Simulation summary

We ran r2SCAN on TlMnSe2 (C2/m) and found that its density is 6.14 g/cm³ and its cohesive energy is 3.17 eV/atom. We ran PET-OMAD-S (machine-learned potential) on kotulskite (PdTe) (P = 1 GPa) and found that its volume is 20.9 Å³/atom. In the lab, PdTe (P63/mmc) at ambient pressure shows a volume of 21.17 Å³/atom (diffraction). We ran LDA on tetragonal ZrO2 (uniaxial [110] strain of +3%, laterally clamped) and found that its mean electron mass is 0.71 m_e. We ran MACE-MPA-0 (machine-learned potential) on TiWC (R3m, no. 160) and found that its lowest optical phonon at the zone centre (negative if imaginary) is 182.9 cm⁻¹. We ran PBEsol on a Zn-on-Au substitution (site 2 of 2) in KAuCl4 (P21/c, no. 14) (1 of 4 replaced) (remark: doubtful: it includes the strain energy of another functional's geometry) and found that its substitution energy is -0.85 eV. We ran PBE on ordered Ge0.5Si0.5O2 (Cmmm, no. 65) and found that its hole mass (harmonic mean over directions) is 1.323 m_e. When GaPO4 (C2221, no. 20) is calculated with r2SCAN (remark: without LO-TO splitting), the top optical phonon is 1181 cm-1. We ran r2SCAN on LuCdIn (P-62m, no. 189) and found that its net moment is 0.00 μB/atom. When CoNS (Pca21, no. 29) is calculated with r2SCAN, the energy of formation is -0.16 eV/atom. When HgZn2S3 (P3m1, no. 156) is calculated with AM05, the volume is 21.8 Å³/atom. We ran HSE06 on Li2ZnGeO4 (I-4m2) and found that its calculated band gap is 3.76 eV. We ran r2SCAN on hcp Li and found that its phonon-limited resistivity at 300 K is 9.1 μΩ cm. When Li (Im-3m) is measured, the resistivity is 9.28 μΩ cm (polycrystal, 293 K, handbook value). When a sheet of InP (P4/nmm, no. 129) (4 monolayers) is calculated with PBE+D3 (remark: doubtful: it includes the strain energy of another functional's geometry), the cleavage energy is 0.67 J/m2. We ran r2SCAN+rVV10 on KPdS2 (P2/m, no. 10) and found that its density is 4.02 g/cm³, its energy above competing phases is 16 meV/atom and its cohesive energy is 3.69 eV/atom. We ran r2SCAN+rVV10 on AcTaO4 (I41/a, no. 88) and found that its calculated least direct gap is 5.63 eV. We ran PBE on CeScS2 (P-3m1) and found that its bulk modulus is 81 GPa.